DFT results

La3Ni7Ga2 in R-3m by DFT (r2SCAN) => Ni–Ga nearest-neighbor distance 2.42 Å, d_NN(Ni–Ni) 2.51 Å, La–Ga nearest-neighbor distance 3.03 Å, La–Ni nearest-neighbor distance 3.03 Å
orthorhombic Mo₇B₂ in Cmmm by DFT (r2SCAN) => mass per unit volume 9.62 g cm⁻³, energy relative to the most stable decomposition products 23 meV/atom, atomisation energy per atom 5.97 eV atom⁻¹, total DOS at the Fermi energy 0.59 per eV per atom
Cu2GeSe3 in Cc by vdW-DF2 => calculated energy band gap 0.00 eV; vs experimental value: band gap 0.81 eV (300 K, optical absorption edge)
monoclinic MoCr₂Al₈ in C2/m by DFT (r2SCAN) => ΔE_f -0.21 eV atom⁻¹
triclinic Zr₂ON₂ in P1 by DFT (r2SCAN) => splitting of the top two valence bands 0.01 eV
triclinic ScIn(OCN)₂(OH)₄ in P1 by hybrid DFT (HSE06) => electronic contribution to the dielectric constant 2.46, frequency of the lowest-lying optic mode at the zone centre 75 cm⁻¹, maximum zone-center phonon frequency with LO-TO splitting 3826 cm⁻¹
tetragonal Y₂MgPt₃Ga₄ in P4̄m2 by DFT (r2SCAN) => interband contribution to ε_2 at 3 eV 8.9, interband contribution to ε_2 at 5 eV 7.6
tetragonal BaCr₄O₆ in P4/mmm, double counting: following, bands: r2scan, kelvin: 600 by r2SCAN+DMFT at 600 K, paramagnetic => local magnetic moment at long times in dynamical mean-field theory 2.94 Bohr magnetons, DMFT local moment μ_loc (instantaneous) 3.16 Bohr magnetons
(111)-oriented CrB-type molybdenum monoboride surface by the study of adsorption in HSE06 (starting from r2SCAN's structures) => adsorption energy E_ads of CO calculated with the HSE06 hybrid functional -1.414 eV
Ba4Hg3In in I4/mmm by DFT (r2SCAN) => λ_dip (reflectance) 390 nm, reflectivity at the dip 48 %
Pt₂B(101̄0) contact to beryllium sulfide (110) by r2SCAN+rVV10 with HSE06 band edges (remark: this method failed a lab check: a barrier's change between two metals on one substrate) => electron injection barrier 1.61 eV, hole injection barrier 2.47 eV
Al substituting for Si at the type-A CoSi₂(111)/Si(111) interface, 1.95 x 10^14 cm^-2 by hybrid DFT (HSE06) (remark: the contact is strongly strained; an idealized interface; the same calculation in r2SCAN failed its lab check) => energy of the substitutional solute deep inside the Si region, relative to the primary interface site 1.61 eV, E_rel (substitutional, Si atomic layer 3, main interface site = 0) 1.16 eV, energy change on moving the impurity from the main interface site to the Si site in the first atomic layer of CoSi₂ 0.00 eV, ΔE (substituting for Si in bulk CoSi₂, relative to the main interface site) 0.56 eV